DFT results

scheelite calcium tungstate; B3LYP; Debye temperature: 341 K [measured: Debye temperature 349.5 K (tetragonal, 293 K, from elastic constants, Hill average of measured adiabatic single-crystal elastic constants)]
alpha-titanium; HSE06; Debye temperature: 510 K [measured: Debye temperature 430 K (approximate value)]
orthorhombic YNiSi$_{3}$ [Cmmm]; PBE0; Debye temperature: 590 K [measured: Debye temperature 466 K (orthorhombic Cmmm, single crystal, calorimetric, thermal relaxation calorimetry)]